Compound	Space group	System	Functional	Remark	Result	measured
Li2Ba2PuO6	R-3m	-	r²SCAN+U	-	total magnetic moment per atom 0.0 μ_B/atom	-
TlAg2MnS4	I-42m	-	r2SCAN	-	saturation magnetic polarisation Js 0.13 T; spin polarization at the Fermi level 96 %	-
CdZn2BiSb	P-3m1	(0001) in-plane biaxial strain of -1.5%	r2SCAN	-	a-axis length 4.295 Å; c lattice constant 15.40 Å; crystallographic density Dx 7.746 g/cm^3; mean nearest-neighbour distance 2.799 Å; minimum first-shell coordination distance d_min of Cd 3.070 Å; maximum first-shell bond length around cadmium 3.126 Å	-
roquesite (copper indium sulfide)	-	Cu_i defect, in the growth regime where the defect forms most readily	r²SCAN with HSE06 band edges	-	formation energy (charge +1, Fermi level at VBM) 0.57 eV; formation energy (charge 0, Fermi level at VBM) 1.76 eV	-
NaTaN2	R-3m	-	PBEsol	-	lowest zone-center optical phonon frequency (negative if imaginary) 62.60 cm-1	-
KLa2NbO6	C2/m	-	PBEsol	-	lowest zone-center optical phonon frequency (negative if imaginary) 93.49 cm-1	-
(11-20) RhPt3 surface	R-3m	4.1-Å-thick slab	HSE06	doubtful: it includes the strain energy of another functional's geometry	surface energy σ 2.2 J/m²	-
rankinite (tricalcium disilicate)	-	(001) slab, outermost layer O, subsurface Ca and SiO2, from the bulk band edges	HSE06	-	surface EA 0.8 eV	-
CaFe3O4	Pm-3m	uud state	r2SCAN	-	calculated band-gap energy 0.0 eV	-
Na2H4TeO6	C2/c	-	r²SCAN+rVV10	-	electron effective mass 0.54 m_0	-
NiRh2In3	P-3m1	-	r2SCAN	-	modulus of rigidity 41.6 GPa; elastic modulus 115 GPa; Poisson's ratio ν 0.38; crystallographic density Dx 10.5 g/cm^3; hydrostatic bulk modulus 158 GPa; universal elastic anisotropy index 3.7	-
NaSrSmCl6	P-31c	-	r²SCAN+rVV10	-	electron effective mass 2.40 m_0	-
ZnGa3Al3	P63/m	-	r2SCAN	-	nearest-neighbour Ga–Al distance 2.76 Å; nearest-neighbour Zn–Ga distance 2.78 Å	-
Y2Hf2Sn2N	I4/mmm	-	r2SCAN	-	E_form -1.1 eV/atom	-
Li3TlTh2Te6	C2/m	-	r²SCAN+rVV10	-	electron occupation of the 5s subshell per tellurium atom 1.7; centre of gravity of the occupied Te 5s states with respect to the top of the valence band -10.95 eV; electron occupation of the 5p subshell per tellurium atom 4.6; centre of gravity of the occupied Te 5p states with respect to the top of the valence band -2.52 eV	-
Sc3HfZr2	Pmmn	-	r2SCAN	-	free-carrier plasma energy without interband screening 2.94 eV; unscreened plasma energy (minimum over polarisation directions) 2.49 eV; lowest plasmon energy 14.77 eV; quasi-static Q_LSPR (−ε1/ε2) at 633 nm 0.38; solar absorptance of an opaque sample 39 %; T_lum (film thickness 10 nm) 32 %	-
AcIr2In2	I4/mmm	-	r²SCAN+rVV10	-	elongation of the equilibrium crystal shape 1.13; equilibrium crystal shape (ECS) flatness 1; surface area fraction of the dominant form on the equilibrium crystal shape 42 %; surface energy weighted by Wulff facet area fractions 1.32 J/m²; formation energy of a 5-nanometer particle -0.310 eV/atom; sphericity Ψ of the equilibrium particle shape 0.95	-
K2CuU3S8	R3m	-	r²SCAN+rVV10	-	Cu local moment -0.06 μ_B	-
GaAl3As4	P-43m	Al_i defect, in the growth regime where the defect forms most readily	r²SCAN with HSE06 band edges	further charges may be stable	formation energy (charge +3, Fermi level at VBM) 0.67 eV; formation energy (charge +2, Fermi level at VBM) 1.45 eV	-
Mo2NbW5	Cmmm	-	r2SCAN	-	incompressibility 288 GPa	-
mercury selenide (HgSe)	P63/mmc	-	LDA	-	cell volume per atom 27 A^3/atom	HgSe (F-43m): volume = 28.07 Å³/atom (diffraction)
La3Ag2Au4	C2/m	-	r2SCAN	-	free-carrier plasma energy without interband screening 4.25 eV; unscreened plasma energy (minimum over polarisation directions) 3.66 eV; lowest plasmon energy 11.13 eV; quasi-static Q_LSPR (−ε1/ε2) at 633 nm 0.95; solar absorptance of an opaque sample 36 %; T_lum (film thickness 10 nm) 43 %	-
TiMo2Ga	P4/mmm	-	PBEsol	-	cell volume per atom 15 A^3/atom	-
(101) chalcopyrite silver indium telluride surface	-	outermost layer Ag, subsurface Te and Ag, from the bulk band edges	r²SCAN+rVV10	-	surface ionization potential 5.1 eV	-